DFT results

Compound & Space group & System & Functional & Remark & Result & experiment \\
\hline
RaCa$_{2}$O$_{3}$ & P-3m1 & - & r²SCAN & - & r2SCAN-BTE κ$_{l}$ ∥ a at 300 K 3.21 W m⁻¹ K⁻¹; κ$_{L}$ along b at 300 K (r2SCAN, phonon BTE) 3.21 W m⁻¹ K⁻¹; c-axis κ$_{lat}$ at 300 K from first-principles Boltzmann transport (r²SCAN) 2.33 W m⁻¹ K⁻¹; phonon mean free path at which the normalized cumulative κ$_{L}$ reaches 0.5 (BTE with r2SCAN, T = 300 K) 7.4 nm; isotropic average of the lattice thermal conductivity tensor at 300 K without isotopic disorder (phonon Boltzmann equation, r2SCAN meta-GGA) 2.92 W m⁻¹ K⁻¹; four-phonon scattering rate of heat-carrying phonons normalized to their total rate at 300 K (Boltzmann equation, r2SCAN functional) 10.2 % & - \\
Li$_{2}$Tl & Cmcm & - & r²SCAN & - & reflectance at 450 nm 48 %; reflectance at 550 nm 51 %; reflectance at 633 nm 60 %; reflectance at 650 nm 62 % & - \\
Hf4In2BN & P-3m1 & (10-10) surface, 5.8 Å film & r²SCAN & - & computed VBM–CBM gap 0.00 eV & - \\
BaSrAs6 & Cm & holes & r2SCAN + SOC & The undoped crystal's own electrons and holes change the coefficient by 10 μV/K or more up to 10²⁰ per cm³ at 300 K, up to 10²⁰ at 600 K and up to 10²⁰ at 900 K, and the second set's often at heavier doping and lower temperature too. Those values, of which some even have their sign reversed, hang on the overlap, and on giving electrons and holes the same relaxation time. r2SCAN can close a real gap. HSE06 gives these bands a gap of 0.03 eV & Seebeck coefficient at 900 K and a carrier concentration of 1e+18 cm⁻³ -11 μV K⁻¹; Seebeck coefficient at 900 K and a carrier concentration of 1e+19 cm⁻³ -8 μV K⁻¹; Seebeck coefficient at 900 K and a carrier concentration of 1e+20 cm⁻³ 14 μV K⁻¹; Seebeck coefficient at 900 K and a carrier concentration of 1e+21 cm⁻³ 32 μV K⁻¹ & - \\
Pnma CaSnO3(001) on Fd-3m MgAl2O4(110) & - & - & r2SCAN+rVV10 & - & work of separation W$_{sep}$ 2.77 J/m²; shortest interfacial contact distance 1.79 Å; interfacial dipole -0.154 eV & - \\
HfTe & P4/nmm & - & BEEF-vdW & - & computed VBM–CBM gap 0.00 eV & - \\
Sc$_{2}$Co$_{21}$B$_{6}$ & Fm-3m & - & r²SCAN & - & shear modulus μ 85 GPa & - \\
SrAg3Au9 & C2/m & - & r²SCAN & - & electronic density of states N(E$_{F}$) with SO coupling 0.23 per eV per atom & - \\
Al$_{3}$BN$_{2}$As$_{2}$ & Cm & - & GGA-PBEsol & - & E$_{f}$ -0.55 eV atom⁻¹ & - \\
ZnSnSb2 & I-42d & +0.8% uniaxial strain along [110] & PET-MAD-S 1.6 (machine-learned potential) & - & energy relative to the unstrained structure 0.294 meV/atom; uniaxial stress (+ tensile, − compressive) 0.444 GPa & - \\
Hg$_{2}$MgSSe$_{2}$ & P-3m1 & - & DFT-LDA & - & volume 20.7 Å^3/atom & - \\
Sr$_{3}$CoC$_{3}$PN$_{2}$ & Pm & - & DFT-LDA & doubtful: it includes the strain energy of another functional's geometry & mixing energy relative to Sr$_{3}$CoC$_{3}$N$_{3}$ and Sr$_{3}$CoC$_{3}$P$_{3}$ in the P63/m structure 17.31 meV/atom & - \\
Co$_{2}$LiSi & Fm-3m & on the lattice of Co2FeSi & BEEF-vdW & - & magnetic moment per atom 0.00 μB/atom & - \\
hexagonal germanium(IV) oxide & - & complex of a Si-for-Ge substitution and a N-for-O substitution & r²SCAN & - & (+/0) thermodynamic transition level above the valence band edge 0.76 eV; (0/-) thermodynamic transition level above the valence band edge 2.75 eV & - \\
magnesium telluride & R-3m & - & r2SCAN+D3(BJ) & - & volume 32.8 Å^3/atom & MgTe (P63mc): volume = 32.42 Å³/atom (diffraction) \\
Ag$_{3}$BiF$_{6}$ & P2$_{1}$/c & - & r²SCAN & - & E$_{hull}$ 55 meV/atom; cohesive energy (E$_{coh}$) 3.31 eV atom⁻¹; ρ 6.74 g/cc; formation energy with SOC -1.629 eV atom⁻¹ & - \\
RbCdBrCl$_{2}$ & P4/mbm & - & r2SCAN+rVV10 & - & magnetic moment per atom 0.00 μB/atom & - \\
CrH$_{2}$P$_{3}$O$_{10}$·2H$_{2}$O & P2/c & - & r2SCAN+U+rVV10 and HSE06 & - & static dielectric constant κ 5.6 & - \\
NaAlSiSe$_{4}$ & I-4 & - & vdW-DF2 & - & computed minimum direct band gap 2.387 eV & - \\
calcium zirconium selenide & Cmcm & - & r2SCAN+rVV10 & - & volume 24.4 Å^3/atom & - \\
C$_{14}$H$_{10}$CdN$_{6}$S$_{2}$ & P-1 & - & r2SCAN+rVV10 & - & stiffness matrix element C$_{11}$ 48.9 GPa; stiffness matrix element C$_{12}$ 14.5 GPa; stiffness matrix element C$_{13}$ 9.3 GPa; stiffness matrix element C$_{22}$ 16.5 GPa; stiffness matrix element C$_{23}$ 7.4 GPa; stiffness matrix element C$_{33}$ 33.5 GPa & - \\
glassy Nb$_{0.57}$Ti$_{0.37}$Ta$_{0.06}$O$_{2.31}$ & - & - & r2SCAN+rVV10 & a learned potential made the glass; this method failed its lab check; its conductivities tend to be low & 100 K thermal conductivity by the Allen-Feldman (AF) method 0.442 W m⁻¹ K⁻¹; 150 K thermal conductivity by the Allen-Feldman (AF) method 0.621 W m⁻¹ K⁻¹; 200 K thermal conductivity by the Allen-Feldman (AF) method 0.748 W m⁻¹ K⁻¹; 250 K thermal conductivity by the Allen-Feldman (AF) method 0.839 W m⁻¹ K⁻¹; 400 K thermal conductivity by the Allen-Feldman (AF) method 0.990 W m⁻¹ K⁻¹; 500 K thermal conductivity by the Allen-Feldman (AF) method 1.04 W m⁻¹ K⁻¹ & - \\
TiAgAl & Cmcm & - & r²SCAN & - & plasma frequency 3.49 eV; rms electron group velocity at E$_{F}$ 4.47 ×10⁵ m/s; figure of merit ρ$_{0λ}$ 19.3 ×10⁻¹⁶ Ω m²; minimum unscreened plasma frequency 1.97 eV; ω$_{p}$,max 4.42 eV; ρ$_{0λ}$ along the best axis 13.0 ×10⁻¹⁶ Ω m² & - \\
inyoite (CaB$_{3}$O$_{3}$(OH)$_{5}$·4H$_{2}$O) & - & - & LAK & - & aggregate shear modulus 14.9 GPa; isotropic Young's modulus 38.9 GPa; ν (polycrystalline) 0.309; elastic stiffness coefficient c$_{11}$ 59.3 GPa; elastic stiffness coefficient c$_{12}$ 20.4 GPa; elastic stiffness coefficient c$_{13}$ 25.0 GPa & - \\